Formula  Space group  Case  Theory  Volume [Å³ per atom]  experiment
ScI₂  #164  -  DFT (PBEsol)  32.2  -
Ba₂LuO₃F  #129  -  HSEsol  17.5  -
BaB₂C₅  #5  -  DFT (r2SCAN)  13.1  -
La₂Hf₃O₉  #26  -  DFT (r2SCAN)  14.3  -
ceria (CeO2)  Fm-3m  at 6 GPa  SevenNet-l3i5 (machine-learned potential)  13.2  CeO2 (Fm-3m) at ambient pressure: volume = 13.20 Å³/atom (diffraction)
NbP  #109  -  DFT (PBEsol)  15.5  -
Ag₂Nb₃TeS₆  #38  -  DFT (r2SCAN)  19.8  -
La2H5  R-3m  -  r2SCAN+rVV10  13.4  -
V₂Re₂FeSi  #65  -  DFT (r2SCAN)  12.9  -
ordered TaAs₀.₅P₀.₅  #7  -  PET-OMAD-S (machine-learned potential)  16.3  -
cubic perovskite KTaO₃  -  -3.6% (001) biaxial strain  DFT (PBEsol)  12.0  unstrained KTaO3 (Pm-3m): volume = 12.69 Å³/atom (298 K, diffraction)
ScZrCuZn  #216  -  DFT (r2SCAN)  17.8  -
CsCl-type LaHg  -  -  rSCAN  29.9  volume = 28.25 Å³/atom (diffraction)
Zr₅Ir₃H  #193  -  DFT (r2SCAN)  17.2  -
BiIBr₂  #62  -  r2SCAN+D3  38.2  -
α-Ti  P63/mmc  -  GFN1-xTB (tight binding)  18.3  volume = 17.66 Å³/atom (diffraction)
rhombohedral GeTe  -  -1% (0001) biaxial strain  DFT (r2SCAN)  27.7  unstrained GeTe (Fm-3m): volume = 27.16 Å³/atom (diffraction)
KAuPo₂  #127  -  r2SCAN+rVV10  34.5  -
BaCu₆S₄  #139  -  DFT (r2SCAN)  16.4  -
CrV₂O₇  #2  -  DFT (r2SCAN)  15.9  -
Cd4Se3S  Cm  -  DFT (PBE)  29.1  -
WNb  #221  -  DFT (r2SCAN)  16.8  -
Cd₂GeS₄  #227  -  r2SCAN+rVV10  21.2  -
Sc₃O₃(AsO₄)  #160  -  DFT (r2SCAN)  13.6  -